{"compound": "MgNbPt2", "space_group": "P4/mmm, tetragonal", "method": "r²SCAN", "lattice parameter a [angstrom]": 2.879, "lattice constant c [angstrom]": 7.623, "density [g cm⁻³]": 13.34, "avg. NN distance rNN [angstrom]": 2.774}
{"compound": "In4GaAsSb4", "space_group": "Imm2, orthorhombic", "system": "biaxial ε∥ = -1.2%, (001) plane", "method": "r²SCAN", "lattice parameter a [angstrom]": 4.462, "lattice parameter b [angstrom]": 4.462, "lattice constant c [angstrom]": 32.30, "density [g cm⁻³]": 5.635, "avg. NN distance rNN [angstrom]": 2.729, "minimum first-shell distance around Sb [angstrom]": 2.680}
{"compound": "TaW2B4", "space_group": "Immm, orthorhombic", "method": "r²SCAN", "lattice parameter a [angstrom]": 3.093, "lattice parameter b [angstrom]": 3.205, "lattice constant c [angstrom]": 13.88, "density [g cm⁻³]": 14.28, "avg. NN distance rNN [angstrom]": 2.047, "minimum first-shell distance around B [angstrom]": 1.824}
{"compound": "In4(P2S6)3", "space_group": "P2_1/c, monoclinic", "method": "GGA-PBEsol", "lattice parameter a [angstrom]": 6.962, "lattice parameter b [angstrom]": 10.498, "lattice constant c [angstrom]": 18.171, "unit-cell angle β [degrees]": 106.76}
{"compound": "K2Ca(CO3)2", "space_group": "R-3m, rhombohedral", "method": "r²SCAN+rVV10", "lattice parameter a [angstrom]": 5.367, "lattice constant c [angstrom]": 17.703, "expt.": "a = 5.38, c = 18.12 Å (X-ray diffraction)"}
{"compound": "CuAuCdGeS3Te", "space_group": "P1, triclinic", "system": "P = 2 GPa", "method": "HSE", "lattice parameter a [angstrom]": 5.740, "lattice constant c [angstrom]": 6.768, "density [g cm⁻³]": 6.162, "avg. NN distance rNN [angstrom]": 2.348, "minimum first-shell distance around Cu [angstrom]": 2.288, "longest Cu bond length in the first coordination shell [angstrom]": 2.601}
{"compound": "MgTiCdGa", "space_group": "Pmmm, orthorhombic", "system": "biaxial ε∥ = -0.5%, (010) plane", "method": "r²SCAN", "lattice parameter a [angstrom]": 3.960, "lattice parameter b [angstrom]": 4.106, "lattice constant c [angstrom]": 4.331, "density [g cm⁻³]": 5.996, "avg. NN distance rNN [angstrom]": 2.852, "minimum first-shell distance around Ti [angstrom]": 2.852}
{"compound": "La3Pd4Zn4", "space_group": "C2/m, monoclinic", "method": "r²SCAN", "lattice parameter a [angstrom]": 8.540, "lattice parameter b [angstrom]": 14.43, "lattice constant c [angstrom]": 4.197}